hybrid DFT (HSE06) gives AsGeNb(100) surface (No. 129) (5.3-Å-thick slab) an electron work function of 4.62 eV.
DFT (r2SCAN) predicts that MnNb₈(100) surface (No. 139) has an electron work function of 3.71 eV.
DFT (r2SCAN) gives InRh₃(001) surface (No. 59) (9.5-Å-thick slab) an electron work function of 4.60 eV.
r2SCAN+rVV10 gives the (0001) surface of 1T-VSe2 (P-3m1) (ending in Se over V) an electron work function of 5.40 eV. In the lab, VSe2 (P-3m1) shows a work function of 5 eV (film, 1 layer, 300 K, synchrotron photoemission).
DFT (r2SCAN) predicts that the (110) surface of YCr2Al20 (Fd-3m) (ending in half a plane of CrAl over 2 Al) has an electron work function of 4.27 eV.
DFT (r2SCAN) predicts that SiTi₅(101̄1) surface (No. 155) (top layer a half-occupied layer of Ti, then Ti and Si) has an electron work function of 3.25 eV.
DFT (r2SCAN) predicts that InPt₄Tb(100) surface (No. 216) (top layer a half-occupied layer of Tb, then 2 Pt) has an electron work function of 3.71 eV.
DFT (r2SCAN) gives the (111) surface of Sc4CoPt (I422) an electron work function of 3.20 eV.
DFT (r2SCAN) gives BGeNi₄(101) surface (No. 11) (spin polarization neglected) an electron work function of 4.89 eV.
DFT (r2SCAN) gives the (100) surface of NiPt3 (P4/mmm) (ending in NiPt over 2 Pt) an electron work function of 4.78 eV.
DFT (r2SCAN) predicts that AuCu₂(110) surface (No. 139) (8.6-Å-thick slab) has an electron work function of 4.91 eV.
DFT (r2SCAN) gives Al₂CTa₃(111) surface (No. 213) (top layer Al, then Ta₃C) an electron work function of 4.09 eV.
DFT (r2SCAN) gives hexagonal close-packed Ba(101̄0) surface (11.3-Å-thick slab) an electron work function of 2.33 eV. In the lab, Ba (Im-3m) shows a work function of 2.52 eV (approximate, photoelectric threshold).
DFT (PBEsol) gives Ag₂AsMn₂S₆(110) surface (No. 12) (15.2-Å-thick slab) (remark: not the ground state) an electron work function of 4.97 eV.
DFT (LDA) gives Ge₃RhSr(100) surface (No. 107) (6.6-Å-thick slab) an electron work function of 4.01 eV.
DFT (r2SCAN) predicts that the (111) surface of TiTa3N4 (Pm-3m) (ending in half a plane of N over TiTa3) has an electron work function of 5.09 eV.
DFT (r2SCAN) predicts that the (111) surface of Sr2Pt2Ge (Fdd2) (ending in Sr over Ge) has an electron work function of 2.12 eV.
DFT (r2SCAN) predicts that antifluorite PRh₂(331) surface has an electron work function of 4.68 eV.
hybrid DFT (HSE06) gives the (100) surface of SnZn2Sb2 (I4cm) (16.6 Å film) an electron work function of 5.02 eV.
DFT (r2SCAN) gives CuErPt₂(111) surface (No. 123) an electron work function of 4.21 eV.
DFT (r2SCAN) gives PtZn₃(010) surface (No. 59) an electron work function of 4.75 eV.
r2SCAN+rVV10 gives Bi₄La₂Rh(001) surface (No. 115) (top layer 2 Bi, then La) an electron work function of 5.00 eV.
r2SCAN+rVV10 gives Ba₂Bi₃(011) surface (No. 71) (top layer a half-occupied layer of Bi, then Ba) an electron work function of 3.44 eV.
DFT (r2SCAN) predicts that CoFe₄(101̄0) surface (No. 164) (4.2-Å-thick slab) (remark: doubtful) has an electron work function of 4.20 eV.
r2SCAN+rVV10 predicts that the (110) surface of Sr2Pt (Fm-3m) has an electron work function of 2.63 eV.
DFT (r2SCAN) predicts that Ga₃MgPt(100) surface (No. 107) (7.6-Å-thick slab) has an electron work function of 3.83 eV.
r2SCAN+rVV10 gives Bi₃MnRh(010) surface (No. 65) (top layer Bi, then 2 Bi) an electron work function of 4.04 eV.
DFT (r2SCAN) gives the (111) surface of TiIr5Si (P4/mmm) an electron work function of 5.00 eV.
r2SCAN+SOC predicts that Mo₅Nb₂Ta(100) surface (No. 139) (11.2-Å-thick slab) has an electron work function of 4.51 eV.
DFT (r2SCAN) gives AlY₈(110) surface (No. 139) (14.8-Å-thick slab) an electron work function of 3.05 eV.
DFT (r2SCAN) predicts that Chevrel-phase Mo₆S₈Y(112̄0) surface (top layer a half-occupied layer of S, then a half-occupied layer of S and Mo) has an electron work function of 5.23 eV.
DFT (r2SCAN) predicts that the (10-14) surface of La2PS (R-3m) has an electron work function of 2.47 eV.